DFT results

Formula & Symmetry & Case & Functional & Remark & Result & experiment \\
\hline
orthorhombic LuFeO$_3$ & Pnma, no. 62 & - & HSEsol & - & Fe spin moment 3.95 μB & LuFeO3 (P63cm): ordered moment = 2.84 μB (for Fe, at 6 K, by neutron diffraction, on a bulk sol-gel sample) \\
LaAg$_4$Zn$_2$ & I4/mmm, no. 139 & - & r2SCAN & - & density of states at the Fermi energy 0.47 per eV per atom & - \\
SrOs$_2$P$_2$ & I4/mmm, no. 139 & - & r2SCAN & - & vibrational Helmholtz free energy at 50 K 39 meV per atom; vibrational Helmholtz free energy at 100 K 35 meV per atom; vibrational Helmholtz free energy at 200 K 17 meV per atom; vibrational Helmholtz free energy at 298 K -10 meV per atom; vibrational Helmholtz free energy at 600 K -136 meV per atom; vibrational Helmholtz free energy at 1000 K -361 meV per atom & - \\
perovskite BaHfS$_3$ & - & (001) surface, film thickness 10.4 Å & PBEsol & doubtful: the cells may differ in a second way, such as a distortion that only some of them made, so their differences needn't come from the stated change & surface electron affinity (EA) 4.68 eV & - \\
Sr$_2$RhCu$_2$ & Immm, no. 71 & - & r2SCAN & - & spectral width of the indefinite-permittivity range 0.00 eV; interband ε$_2$ averaged over 800–2500 nm 22 & - \\
CoGa$_2$Se$_4$ & I$\bar{4}$2m, no. 121 & - & PET-OMat-S (machine-learned potential) & - & bulk modulus 39 GPa & - \\
KSn$_2$I$_6$ & C2/m, no. 12 & - & r2SCAN+rVV10 & - & reflectance at a wavelength of 450 nm 15 %; reflectance at a wavelength of 550 nm 14 %; reflectance at a wavelength of 633 nm 21 %; reflectance at a wavelength of 650 nm 22 % & - \\
BaTaP$_2$ & R$\bar{3}$m, no. 166 & - & PBEsol & - & softest optical mode frequency at q = 0 (negative if unstable) 80.78 cm-1 & - \\
TiCoNi2 & Amm2 & - & PBEsol+DMFT at 600 K with a fixed double counting & - & spectral weight on magnetic ions normalised to the total at the poorer edge of the DMFT energy gap, assigned 0 if there is no gap or a broad band sets it 0.00 %; mean persistent Co moment (DMFT) 0.37 μB & - \\
LiGaSnF6 & P312 & - & r2SCAN & - & calculated smallest valence-to-conduction band separation at the same k-point 4.54 eV; calculated band-gap energy (incl. SOC) 4.30 eV & - \\
Sr$_2$SnBiP & P2$_1$/m, no. 11 & negative charge carriers (e⁻) & r2SCAN + SOC & The undoped crystal's own electrons and holes change the coefficient by 10 μV/K or more up to 10¹⁸ per cm³ at 600 K and up to 10¹⁹ at 900 K, and the second set's often at heavier doping and lower temperature too. Those values hang on the gap, and on giving electrons and holes the same relaxation time. r2SCAN usually makes a gap too narrow. HSE06 gives these bands a gap of 0.40 eV & peak relaxation-time-normalized power factor at 300 K 8.3 ×10¹⁰ W/(m K² s); peak relaxation-time-normalized power factor at 900 K 29 ×10¹⁰ W/(m K² s) & - \\
Mo$_2$C & Pnnm, no. 58 & - & r2SCAN & - & shear modulus 158 GPa; Young's modulus 404 GPa; Poisson's ratio 0.28; ρ$_{calc}$ 9.11 g/cm3; incompressibility K 307 GPa; A^U 0.12 & Mo2C (Pbcn): shear modulus = 139 GPa (ultrasonic pulse-echo), Poisson's ratio = 0.264 (ultrasonic pulse-echo); Mo2C (phase not stated): bulk modulus = 307 GPa; Mo2C (β, P63/mmc): density = 9.2 g/cm³ (theoretical density); Mo2C (β, hcp, P63/mmc): Young's modulus = 533 GPa \\